First-principles data

## Ca3Mg5Ag (P-62m)
DFT-r2SCAN results
computed E_gap: 0.00 eV

## Cs4Hg2AsSb (Amm2)
DFT-HSE06 results
computed E_gap: 0.00 eV

## K10MgSc8GeS20 (P2/m), start: r²SCAN
GW (G0W0@r2SCAN) results
computed E_gap: 2.15 eV

## FrCaI3 (P63/mmc)
DFT-HSE06 results
computed E_gap: 4.35 eV

## TlPF6 (R-3m)
DFT-HSE06 results
computed E_gap: 7.32 eV

## ordered In0.625Al0.375As (Cm)
DFT-HSE06 results
computed E_gap: 1.12 eV

## TaNb6Mo2 (C2/m)
DFT-r2SCAN results
computed E_gap: 0.00 eV

## Fe2B2O5 (P1)
DFT-HSE06 results
computed E_gap: 3.24 eV
lab value: Fe2B2O5 (P-1): band gap 3.6 eV (absorption edge from diffuse reflectance)